For tantalum, the first ionization energy is 7.55 eV. Tungsten's first ionization energy is 7.86 eV. What is the first ionization energy of rhenium? It is 7.83 eV. The first ionization energy of osmium is 8.44 eV. The first ionization energy of iridium is 8.97 eV. The first ionization energy of the platinum atom is 8.96 eV. The measured first ionization energy of gold is 9.23 eV. Mercury has a first ionization energy of 10.44 eV. The first ionization energy of the thallium atom is 6.11 eV. The element lead has a first ionization energy of 7.42 eV.